Q: What does a Pourbaix diagram (r²SCAN, with tabulated energies of ions and oxides) give for TlMo3Se3 (P63/m, #176)?
A: The atomic fraction lost to dissolution or gas evolution at pH 0 and 0 V (excluding O and H) is 36 %, the volume of O-bearing solid corrosion products normalized to the volume of material consumed (pH 0, 0 V) is 0.0 and the thermodynamic driving force for aqueous decomposition at pH 0 and a potential of 0 V is 0.36 eV atom⁻¹.